{"compound": "RbPtTeO6", "space_group": "P312", "method": "r2SCAN", "site moments (Pt) [μB]": 0.30}
{"compound": "MgSiO3", "space_group": "Pmma", "method": "r2SCAN", "net moment [μB per atom]": 0.00}
{"compound": "PrTbYb₂S₆", "space_group": "#11", "system": "calculated at 300 K", "method": "r²SCAN+rVV10", "lattice thermal conductivity [W/(m K)]": 4.4, "isotopically pure lattice thermal conductivity [W/(m K)]": 4.4, "lattice thermal conductivity in 100 nm grains [W/(m K)]": 2.7, "lattice thermal diffusivity [mm²/s]": 2.6, "isochoric heat capacity [MJ/(m³ K)]": 1.67, "heat capacity weighted anharmonic linewidth percent of frequency": 1.2}
{"compound": "tetragonal AlInP₂(112) [zincblende (110)] with a chalcopyrite MgGeAs₂(110) overlayer, lattice match 2", "method": "HSE06", "remark": "not checked against measurements", "valence offset (film less substrate) [eV]": 0.32, "conduction offset (film less substrate) [eV]": -0.33}
{"compound": "C₁₆H₁₄FeN₂O₄S", "space_group": "#2", "method": "r²SCAN+rVV10", "mean Bader charge (N) [e]": -1.34, "mean Bader charge (H) [e]": 0.11, "mean Bader charge (Fe) [e]": 1.04, "mean Bader charge (C) [e]": 0.32, "mean Bader charge (O) [e]": -1.20, "mean Bader charge (S) [e]": -0.26}
{"compound": "HfTeS₄", "space_group": "#12", "method": "r²SCAN+rVV10", "bulk modulus [GPa]": 35}
{"compound": "NaP₁₅", "space_group": "#2", "system": "hole transport", "method": "r²SCAN+SOC", "Seebeck coefficient at 600 K (doping 1e+18 per cm³) [μV/K]": 728, "Seebeck coefficient at 600 K (doping 1e+19 per cm³) [μV/K]": 529, "Seebeck coefficient at 600 K (doping 1e+20 per cm³) [μV/K]": 331, "Seebeck coefficient at 600 K (doping 1e+21 per cm³) [μV/K]": 135}
{"compound": "RhBO₃", "space_group": "#167", "system": "hole transport", "method": "HSE06+SOC", "Seebeck coefficient at 300 K (doping 1e+18 per cm³) [μV/K]": 795, "Seebeck coefficient at 300 K (doping 1e+19 per cm³) [μV/K]": 596, "Seebeck coefficient at 300 K (doping 1e+20 per cm³) [μV/K]": 398, "Seebeck coefficient at 300 K (doping 1e+21 per cm³) [μV/K]": 204}
{"compound": "AgAu₂In₂", "space_group": "#59", "method": "r2SCAN", "interband ε2 (3 eV)": 9.3, "interband ε2 (5 eV)": 3.4}
{"compound": "PdCuZnAl", "system": "thin (110)-oriented layer, ca. 11 Å thick, outermost aluminum exchanged for tin", "method": "optB86b-vdW", "theoretical band gap [eV]": 0.00}
{"compound": "ordered Ga₂Te₁.₅Se₁.₅", "space_group": "#1", "system": "P = 2 GPa", "method": "HSE06", "volume [Å³ per atom]": 27.3}
{"compound": "PtRuO4", "space_group": "Cmmm", "method": "r2SCAN", "energy of formation [eV per atom]": -0.92}
{"compound": "silver chromium diselenide", "space_group": "#194", "method": "r2SCAN", "net moment [μB per atom]": 0.00, "measured": "AgCrSe2 (hexagonal delafossite-type, polar R3m): saturation moment per atom = 0.7 μB (single crystal, in a saturating field, pulsed-field magnetization)"}
{"compound": "Y6SbAs3Se2", "space_group": "C2", "method": "r2SCAN", "density of states within about 0.4 eV of the Fermi level [states/eV per atom]": 0.286, "highest zone-centre vibration of the computed cell [cm⁻¹]": 216.4, "energy of mixing from Y3Sb2Se and Y3As2Se in the Immm structure [meV/atom]": 11.40}
{"compound": "Co₄Fe₃Ni", "space_group": "#115", "system": "P = 12 GPa", "method": "MACE-MPA-0 (machine-learned potential)", "volume [Å³ per atom]": 10.7}
{"compound": "Ag₂PS₅", "space_group": "#8", "method": "r²SCAN+rVV10", "plasma frequency [eV]": 2.06, "rms Fermi velocity [×10⁵ m/s]": 3.27, "resistivity times mean free path [×10⁻¹⁶ Ω m²]": 39.5, "lowest plasma frequency [eV]": 0.61, "highest plasma frequency [eV]": 2.60, "resistivity times mean free path along best axis [×10⁻¹⁶ Ω m²]": 24.4}
{"compound": "ferroelectric orthorhombic ZrO₂(100)/tetragonal BaS₃(001) interface", "method": "r²SCAN+rVV10", "work of separation [J/m²]": 0.54, "shortest distance across [Å]": 2.75, "interface dipole [eV]": 0.06}
{"compound": "cubic MgS(100)/orthorhombic InPO₄(011) interface", "method": "r²SCAN+rVV10", "work of separation [J/m²]": 1.12, "shortest distance across [Å]": 1.94, "interface dipole [eV]": -1.69}
{"compound": "SrLaPt₂Sb₂", "space_group": "#164", "method": "WC", "density of states within about 0.2 eV of the Fermi level [states/eV per atom]": 0.409}
{"compound": "MnCuAl₂", "space_group": "#123", "method": "r2SCAN", "reflectance (450 nm) [%]": 50, "reflectance (550 nm) [%]": 52, "reflectance (633 nm) [%]": 51, "reflectance (650 nm) [%]": 51}
{"compound": "Ag2Cu", "space_group": "P3m1", "system": "Cd substituting for Ag (site 3 of 6), 1 in 24", "method": "HSE06", "substitution energy [eV]": -0.25}
{"compound": "W₂Zr₂S₅Se₃", "space_group": "#156", "method": "HSE06", "theoretical band gap [eV]": 0.00}
{"compound": "GdPuMn₂As₂O₂", "space_group": "#99", "method": "r2SCAN", "field gradient Vzz (Gd) [×10²¹ V/m²]": 16.3, "field gradient's asymmetry (Gd)": 0.03, "quadrupole coupling size (Gd) [MHz]": 499, "highest NQR line (Gd) [MHz]": 250, "field gradient Vzz (Mn) [×10²¹ V/m²]": 2.07, "field gradient's asymmetry (Mn)": 0.40}
{"compound": "Sc5Ru4In", "space_group": "P4/mmm", "system": "(110) surface, 6.8 Å film", "method": "r²SCAN+D3(BJ)-ATM", "work function [eV]": 4.20}
{"compound": "CrRhTiO₆", "space_group": "#102", "method": "r²SCAN+U", "theoretical whole band gap of the insulating spin [eV]": 1.65}
{"compound": "A15 trimolybdenum silicide", "method": "r2SCAN", "elastic constant (C11) [GPa]": 498, "elastic constant (C12) [GPa]": 149, "elastic constant (C44) [GPa]": 121, "measured": "C11 = 505 GPa (single crystal, nanoindentation), C44 = 130 GPa (single crystal, nanoindentation)"}
{"compound": "MgAlSi", "space_group": "#62", "method": "r2SCAN", "interband ε2 (3 eV)": 31, "interband ε2 (5 eV)": 4.8}
{"compound": "BaSc₂Se₄", "space_group": "#62", "method": "r²SCAN+rVV10", "energy of formation [eV per atom]": -2.14}
{"compound": "Ba₂Bi", "space_group": "#139", "method": "r²SCAN+rVV10", "electrons per atom (filled shells, Ba 5p)": 6.0, "band centre from the Fermi level (filled shells, Ba 5p) [eV]": -14.70, "electrons per atom (filled shells, Bi 6s)": 1.9, "band centre from the Fermi level (filled shells, Bi 6s) [eV]": -10.55, "electrons per atom (filled shells, Bi 6p)": 4.9, "band centre from the Fermi level (filled shells, Bi 6p) [eV]": -2.09}
{"compound": "SnPb2TeO4Br2", "space_group": "Amm2", "method": "r2SCAN", "volume [Å³ per atom]": 20.4}
{"compound": "UReB₄", "space_group": "#55", "method": "r2SCAN", "largest spin moment within a sphere [μB]": 1.37, "best other order less best altermagnet [meV per magnetic atom]": -38}
{"compound": "Sc₂GeTe", "space_group": "#160", "method": "r2SCAN", "field gradient Vzz (Ge) [×10²¹ V/m²]": 3.16, "field gradient's asymmetry (Ge)": 0.00, "quadrupole coupling size (Ge) [MHz]": 15.0, "highest NQR line (Ge) [MHz]": 2.49, "field gradient Vzz (Te) [×10²¹ V/m²]": 6.08, "field gradient's asymmetry (Te)": 0.00}